{"compound": "antimony oxysulfide (Sb2OS2)", "space_group": "P2_1/c", "method": "r2SCAN+D4", "net spin moment [μB per atom]": 0.0}
{"compound": "CaCr2Te4", "space_group": "Fd-3m", "method": "r2SCAN meta-GGA", "calculated band gap E_g [eV]": 0.7}
{"compound": "Rb2PtAs2", "space_group": "Cmcm", "method": "r2SCAN+rVV10", "mass density [g/cc]": 5.73, "decomposition energy (negative if stable) [meV atom⁻¹]": -10, "cohesive energy E_c [eV/atom]": 3.38}
{"compound": "niobium diphosphide (NbP2)", "space_group": "C2/m", "method": "PET-OMAD-S (machine-learned potential)", "K_0 [GPa]": 146}
{"compound": "Cs4SnSiP4", "space_group": "P-42m", "method": "DD-r2SCANH with spin-orbit coupling", "calculated band gap E_g [eV]": 2.1}
{"compound": "BeCdSSe", "space_group": "P3m1", "system": "-2.25% biaxial strain in the (0001) plane", "method": "DFT (PBEsol)", "hole conductivity effective mass (directional harmonic mean) [m_0]": 0.307, "Hill shear modulus [GPa]": 27.74, "aggregate Young's modulus Y (VRH) [GPa]": 73.54, "single-crystal elastic constant C11 [GPa]": 96.60, "single-crystal elastic constant C12 [GPa]": 48.67}
{"compound": "Sr2MgMoO6", "space_group": "I4/m", "method": "r2SCAN meta-GGA", "net spin moment [μB per atom]": 0.0}
{"compound": "perovskite potassium trifluoromagnesate", "space_group": "Pm-3m", "system": "at 6 GPa", "method": "PW91", "remark": "doubtful", "hole conductivity effective mass (directional harmonic mean) [m_0]": 2.356}
{"compound": "KSc(CO3)2", "space_group": "R-3m", "method": "r2SCAN meta-GGA", "volume [A^3/atom]": 13}
{"compound": "rock-salt ZrN", "space_group": "Fm-3m", "method": "r2SCAN meta-GGA", "density of states N(E) averaged over approximately E_F ± 0.4 eV [states/eV per atom]": 0.313}
{"compound": "diniobium pentoxide (Nb2O5)", "space_group": "P2_1/m", "system": "ultrathin sheet, 2 layers", "method": "PBE+D3(BJ)", "cleavage energy [J/m2]": 0.6}
{"compound": "bismuth orthotantalate (BiTaO4)", "space_group": "C2/c", "method": "HSE06 hybrid DFT", "remark": "without LO-TO splitting", "highest-frequency Γ mode without LO–TO splitting [cm⁻¹]": 914}
{"compound": "SrSn3S4", "space_group": "R3m", "method": "r2SCAN+rVV10", "mass density [g/cc]": 4.48, "cohesive energy E_c [eV/atom]": 4.06}
{"compound": "ThRhP", "space_group": "I4_1md", "method": "PBEsol with the coupling to phonons", "Sommerfeld coefficient [mJ/(mol K²)]": 8.29}
{"compound": "YBe3Al", "space_group": "I-4m2", "method": "r2SCAN meta-GGA", "calculated band gap E_g [eV]": 0.0}
{"compound": "CsRuGe", "space_group": "P4/nmm", "method": "DFT (PBE)", "mass density [g/cc]": 4.32, "cohesive energy E_c [eV/atom]": 3.80, "density of states at the Fermi level [per eV per atom]": 0.65}
{"compound": "NaBaP", "space_group": "P-62m", "method": "r2SCAN meta-GGA", "remark": "without LO-TO splitting", "highest-frequency Γ mode without LO–TO splitting [cm⁻¹]": 212}
{"compound": "Cu2B6S3", "space_group": "I4_122", "method": "r2SCANh", "calculated minimum direct energy gap [eV]": 2.48, "mass density [g/cc]": 3.48, "decomposition energy (negative if stable) [meV atom⁻¹]": 80}
{"compound": "Tc2AlSi2", "space_group": "I4/mmm", "system": "compare: mixture", "method": "PBEsol against the same mixture", "PBEsol decomposition energy ΔE_decomp (compound minus competing-phase mixture) [meV atom⁻¹]": 1}
{"compound": "InAuAgSn", "space_group": "P3m1", "method": "PET-MAD-S 1.6 (machine-learned potential)", "K_0 [GPa]": 66}
{"compound": "CdSiCS", "space_group": "P3m1", "method": "DFT (PBEsol)", "remark": "doubtful", "static ε_r": 13}
{"compound": "Th7Au3", "space_group": "P6_3mc", "method": "r2SCAN meta-GGA", "mass density [g/cc]": 12.41, "decomposition energy (negative if stable) [meV atom⁻¹]": -2, "cohesive energy E_c [eV/atom]": 5.60, "density of states at the Fermi level [per eV per atom]": 0.89}
{"compound": "Hf3Ti2SiC6", "space_group": "P31m", "method": "DFT-LDA", "calculated band gap E_g [eV]": 0.0}
{"compound": "RhSbAs", "space_group": "P21/c", "method": "r2SCAN meta-GGA", "static ε_r": 35}
{"compound": "MnO(OH)·H2O", "space_group": "P2_1", "system": "double counting: following, kelvin: 600", "method": "PBEsol+DMFT at 600 K", "percentage of magnetic-ion-derived states at the poorer edge of the DMFT gap E_g, reported as 0 if E_g is zero or set by a wide band [%]": 66}
{"compound": "Ag3HgVO4", "space_group": "P1", "method": "HSE06 hybrid DFT", "calculated minimum direct energy gap [eV]": 2.36}
{"compound": "La4AlCl3", "space_group": "Pm-3m", "method": "linear response in PBEsol", "electron-phonon coupling parameter λ_el-ph": 0.46}
{"compound": "fluorite-type barium difluoride", "system": "at 5 GPa", "method": "DFT (PBEsol)", "a [Å]": 6.023, "mass density [g/cc]": 5.329, "mean nearest-neighbour (NN) spacing [Å]": 2.608, "shortest bond length from Ba to its first coordination sphere [Å]": 2.608, "maximum distance from Ba to its first-shell neighbors [Å]": 2.608, "ΔV/V_0 [%]": -6.664, "measured": "BaF2 (Fm-3m) at ambient pressure: density = 4.88 g/cm³ (single crystal); BaF2 (fluorite type, Fm-3m) at ambient pressure: a = 6.2 Å"}
{"compound": "rock-salt NbC", "space_group": "Fm-3m", "system": "+2.4% uniaxial strain along [110]", "method": "r2SCAN meta-GGA", "volume [A^3/atom]": 11, "measured": "unstrained NbC (Fm-3m): volume = 11.16 Å³/atom (diffraction)"}
{"compound": "AlN", "space_group": "Aem2", "method": "r2SCAN meta-GGA", "volume [A^3/atom]": 11, "measured": "AlN (P63mc): volume = 10.43 Å³/atom (diffraction)"}
{"compound": "manganous ferrite (MnFe2O4)", "space_group": "Imma", "system": "transition: Curie", "method": "r2SCAN+U fit to orders, Monte Carlo", "Curie temperature from exchange parameters fitted to energies of magnetic configurations [K]": 804, "measured": "MnFe2O4 (inverse spinel): Curie temperature = 573 K"}
{"compound": "PbZn(OH)4", "space_group": "C2", "method": "r2SCAN+rVV10", "net spin moment [μB per atom]": 0.0}